Crystal; Space group; Case; Theory; Remark; Result; lab value
Sb2SiO5; Cmc21; -; HSEsol; -; "theoretical least direct gap 4.96 eV; theoretical band gap with spin-orbit coupling 4.60 eV; density 3.26 g/cm³; energy above competing phases 62 meV/atom"; -
PuSr2Cs3O6; C2/m; -; HSE06 hybrid DFT; -; theoretical least direct gap 3.15 eV; -
MnAl2Cl8; C2/c; -; r²SCAN+U+rVV10; -; theoretical least direct gap 4.72 eV; -
K3AsS3 (potassium thioarsenite); P213; -; HSE06 hybrid DFT; -; "theoretical least direct gap 3.60 eV; theoretical band gap with spin-orbit coupling 3.58 eV"; -
NpNa2RbCl6; R3; -; HSE06 hybrid DFT; -; theoretical least direct gap 3.85 eV; -
K2TcF6 (potassium hexafluorotechnetate(IV)); P42/mnm; -; r2SCAN meta-GGA; -; theoretical least direct gap 4.26 eV; -
CaF2 (calcium fluoride); Fm-3m; -; GW (G0W0@r²SCAN); -; "theoretical least direct gap 11.84 eV; quasiparticle weight at valence top 0.81; quasiparticle weight at conduction bottom 0.89"; smallest direct gap = 12.1 eV (far-UV reflectance)
ZnBa3Ge2O8; P-3m1; -; HSE06 hybrid DFT; -; "theoretical least direct gap 5.30 eV; theoretical band gap with spin-orbit coupling 5.14 eV"; -
FeCoLaSrO6; Cm; -; HSE06 hybrid DFT; -; theoretical least direct gap 1.70 eV; -
AcPb2NaS4; I4/mmm; -; HSE06 hybrid DFT; -; "theoretical least direct gap 1.34 eV; theoretical band gap with spin-orbit coupling 0.60 eV; theoretical least direct gap with spin-orbit coupling 0.60 eV"; -
NiZnRbCl6; C2; -; r²SCAN+U+rVV10; -; theoretical least direct gap 0.53 eV; -
As2Te2Se; R-3m; -; r²SCAN+rVV10; -; "theoretical least direct gap 0.66 eV; theoretical band gap with spin-orbit coupling 0.42 eV"; As2Te2Se (amorphous): optical gap = 1.2 eV (absorption gap extrapolated to 0 K)
SnNpTlCl6; P-31c; -; r²SCAN+rVV10; -; "theoretical least direct gap 1.87 eV; theoretical band gap with spin-orbit coupling 1.73 eV"; -
CrVO4-type thallium(III) phosphate; -; -; r2SCAN meta-GGA; -; "theoretical least direct gap 1.73 eV; theoretical band gap with spin-orbit coupling 1.45 eV"; -
InMnMgCl5; C2/c; -; HSE06 hybrid DFT; -; theoretical least direct gap 4.31 eV; -
NaTlCuBr3; P21/m; -; HSE06 hybrid DFT; -; "theoretical least direct gap 3.46 eV; theoretical band gap with spin-orbit coupling 3.33 eV; theoretical least direct gap with spin-orbit coupling 3.33 eV"; -
CaAgNiF6; C2/c; -; HSE06 hybrid DFT; -; theoretical least direct gap 1.96 eV; -
BSF; P63mc; -; HSE06+D3; -; "theoretical least direct gap 5.99 eV; density 2.53 g/cm³; energy above competing phases -5 meV/atom"; -
dehydroxylated pyrophyllite (Al2Si4O11); -; -; HSE06 hybrid DFT; -; theoretical least direct gap 6.12 eV; -
EuLiPSe4; Ama2; -; HSE06 hybrid DFT; -; theoretical least direct gap 1.37 eV; band gap = 2.0 eV
K2HgPo; Fm-3m; -; r²SCAN+rVV10; -; "theoretical least direct gap 1.85 eV; theoretical band gap with spin-orbit coupling 1.30 eV"; -
pyrite-type zinc disulfide; -; r2SCAN-optimized structure; G0W0@r²SCAN; -; theoretical least direct gap 3.10 eV; -
VHf2NaF11; C2/m; -; HSE06 hybrid DFT; -; "theoretical least direct gap 4.06 eV; theoretical band gap with spin-orbit coupling 4.03 eV"; -
IrSbSe4; Pnma; -; HSE06 hybrid DFT; -; "theoretical least direct gap 0.58 eV; theoretical band gap with spin-orbit coupling 0.53 eV"; -
CeH2CP2O6; C2/m; -; HSE06 hybrid DFT; -; "theoretical least direct gap 3.04 eV; theoretical band gap with spin-orbit coupling 2.95 eV"; -
HfScLiS4; Imma; -; HSE06 hybrid DFT; -; "theoretical least direct gap 2.14 eV; theoretical band gap with spin-orbit coupling 2.09 eV; theoretical least direct gap with spin-orbit coupling 2.09 eV"; -
Y7HoO12; I212121; -; HSE06 hybrid DFT; 4f levels left out; theoretical least direct gap 5.67 eV; -
YPdTeO6; P-31c; -; HSE06 hybrid DFT; -; theoretical least direct gap 2.24 eV; -
C8H14O6; P21; -; HSE06 hybrid DFT; -; "theoretical least direct gap 7.49 eV; theoretical band gap with spin-orbit coupling 7.46 eV"; -
In2Te5 (diindium pentatelluride); C2/m; -; HSE06 hybrid DFT; -; theoretical least direct gap 1.59 eV; -
InMg2PN4; Pmn21; -; HSE06 hybrid DFT; -; theoretical least direct gap 3.26 eV; -
ReTiBiNaO6; R3; -; HSE06 hybrid DFT; -; "theoretical least direct gap 2.11 eV; density 7.78 g/cm³"; -